- Ni2AgSi (Fm-3m, No. 225): LDA electronic density of states near the Fermi level (within about 0.2 eV) 0.529 states/eV per atom, average Fermi velocity 6.216 10⁵ m/s
- ordered Zr0.25Hf0.75N (Pm-3m, No. 221): PW91 electronic density of states near the Fermi level (within about 0.2 eV) 0.329 states/eV per atom, Hill-averaged shear modulus GH 157.3 GPa, E_Hill 394.5 GPa, elastic tensor component C11 574.2 GPa, elastic tensor component C12 113.4 GPa, elastic tensor component C44 121.3 GPa
- HfZrCSi (P4/mmm, No. 123): LDA electronic density of states near the Fermi level (within about 0.2 eV) 0.183 states/eV per atom, average Fermi velocity 4.268 10⁵ m/s
- ordered NiGe0.25Si0.75 (Pm, No. 6), +1.12% shear strain between [001] and [100]: PBE electronic density of states near the Fermi level (within about 0.2 eV) 0.298 states/eV per atom, elastic strain energy 0.620 meV atom⁻¹, stress in shear 1.393 GPa
- fcc Cu, at 4.5 GPa: PBE electronic density of states near the Fermi level (within about 0.2 eV) 0.293 states/eV per atom, average Fermi velocity 10.98 10⁵ m/s, free-carrier plasma energy averaged over all directions 9.196 eV, direction-averaged ρλ 6.419 10⁻¹⁶ Ω m² [observed: Cu (Fm-3m) at ambient pressure: plasma energy 8.8 eV (Drude fit to optical data)]
- CsCl-type AuMg: AM05 electronic density of states near the Fermi level (within about 0.2 eV) 0.272 states/eV per atom, average Fermi velocity 13.30 10⁵ m/s
- GeBiSbSe4, ultrathin sheet, two layers, turned 180°, Se over a deeper Se: LDA electronic density of states near the Fermi level (within about 0.2 eV) 0.117 states/eV per atom
- alpha-Sn (Fd-3m): PBEsol electronic density of states near the Fermi level (within about 0.2 eV) 0.070 states/eV per atom, Hill-averaged shear modulus GH 21.14 GPa, E_Hill 54.35 GPa, elastic tensor component C11 62.32 GPa, elastic tensor component C12 32.10 GPa, elastic tensor component C44 26.48 GPa [observed: C11 69 GPa (inelastic neutron scattering), C12 29.3 GPa (gray tin, 300 K), C44 36.2 GPa (inelastic neutron scattering); Sn (tetragonal, I41/amd): Young's modulus 49.9 GPa; Sn (β-Sn (white), I41/amd): shear modulus 19.9 GPa]